How well do first-principles methods describe Li4NpO5 (I4/m)?

### Lattice constant a
| source | value | notes |
|---|---|---|
| PBEsol | 6.648 Å | calculated |
| expt. | 6.7 Å | 298 K, powder neutron diffraction |
| expt. | 6.698 Å | 298 K, powder X-ray diffraction |

### Lattice constant c
| source | value | notes |
|---|---|---|
| PBEsol | 4.391 Å | calculated |
| expt. | 4.42 Å | 298 K, powder neutron diffraction |
| expt. | 4.415 Å | 298 K, powder X-ray diffraction |